First-principles data

Tl$_3$PuSb$_2$S$_6$ in P-1 / r²SCAN+rVV10 / energy above hull 23 meV/atom / cohesive energy 3.66 eV/atom / density 6.73 g/cm³ / formation energy with spin-orbit coupling -0.712 eV/atom
Ti$_2$Ag in I4/mmm, uniaxially strained by -2% along [100] / PBEsol+DMFT / calculated band gap 0.0 eV
RbKCd2Cl4Br2 in I4/mmm / LDA (remark: doubtful: the cell and its end members may not have kept one structure) / energy of mixing from KCdCl2Br and RbCdCl2Br in the P4/mmm structure 0.114 meV/atom
Sc$_4$AsSe$_3$ in Cmmm / r²SCAN / unscreened plasma energy of free electrons 4.24 eV / least unscreened plasma energy over polarisations 3.93 eV / lowest plasmon 18.45 eV / sunlight absorbed by an opaque piece 50 % / daylight through a 10 nm film 75 % / width of hyperbolic range 0.00 eV
Sr$_4$SnSi$_2$GeO$_{12}$ in P1 / rigid-ion Morse (force field) / bulk modulus 45 GPa
Mo_Ti at the C49-TiSi$_2$(010)/Si(001) interface, incorporated dose: 1.69x10^14 at/cm2 / r²SCAN (remark: the contact is strongly strained; an idealized interface; this method failed its lab check) / energy relative to the main interface site (as an interstitial, in the interior of Si) 3.56 eV / energy relative to the main interface site (in place of Ti, in the second atomic layer of C49-TiSi2) 0.00 eV / energy relative to the main interface site (in place of Ti, in the interior of C49-TiSi2) 0.85 eV
Nb$_3$Sb$_2$ in R-3m, at a pressure of 4 GPa / r²SCAN+D3(BJ)-ATM / density of states within about 0.2 eV of the Fermi level 0.662 states/eV per atom
Cs$_3$TlF$_4$ in R3m, under biaxial strain of +2% in the (0001) plane / HSE06 / strain normal to the (0001) plane -2.026 %
MgNi2-type TaCo$_2$ / r²SCAN / magnetisation 0.99 T / spin polarisation at Fermi level 19 %
Y$_2$WO$_6$ in P2$_1$2$_1$2$_1$, Nb replacing W / r²SCAN with HSE06 band edges / emission width at 300 K (electron capture at charge 0) 0.71 eV
Cs3Sr2CaF9 in P-3m1 / r²SCAN / field gradient Vzz (Sr) -0.30 ×10²¹ V/m² / field gradient's asymmetry (Sr) 0.00 / quadrupole coupling size (Sr) 2.19 MHz / highest NQR line (Sr) 0.365 MHz / field gradient Vzz (Ca) 0.195 ×10²¹ V/m² / field gradient's asymmetry (Ca) 0.00
TaW$_2$MoSi$_8$ in Cmmm / PBEsol / density of states within about 0.4 eV of the Fermi level 0.208 states/eV per atom / shear modulus (Hill average) 178.0 GPa / Young's modulus (Hill average) 419.8 GPa / Poisson's ratio (Hill average) 0.180 / longitudinal speed of sound in a polycrystal 7.172 km/s / transverse speed of sound in a polycrystal 4.482 km/s
RbSb$_2$(PO$_4$)(SO$_4$)$_2$(001) surface in P-1, terminated by a half-occupied layer of O, with S, 2 O, a half-occupied layer of O and Rb beneath, from the bulk band edges / r²SCAN / surface ionization energy 8.3 eV
Ca$_4$LaO(BO$_3$)$_3$ in Cm / rVV10 / lattice constant a 8.188 Å / lattice constant b 16.168 Å / lattice constant c 3.640 Å / cell angle β 101.25 degrees [measured: a = 8.168, b = 16.081, c = 3.63 Å (X-ray diffraction, on the paper's own axes)]
IrGe in Pnma / PBEsol / formation energy -0.3 eV per atom [measured: formation enthalpy = -66.2 kJ/mol (by direct synthesis calorimetry)]
Bi$_6$HfO$_8$(PO$_4$)$_2$ in C2, hole-type charge carriers / r²SCAN with spin–orbit coupling / Seebeck coefficient at 300 K (doping 1e+18 per cm³) 722 μV/K / Seebeck coefficient at 300 K (doping 1e+19 per cm³) 524 μV/K / Seebeck coefficient at 300 K (doping 1e+20 per cm³) 326 μV/K / Seebeck coefficient at 300 K (doping 1e+21 per cm³) 129 μV/K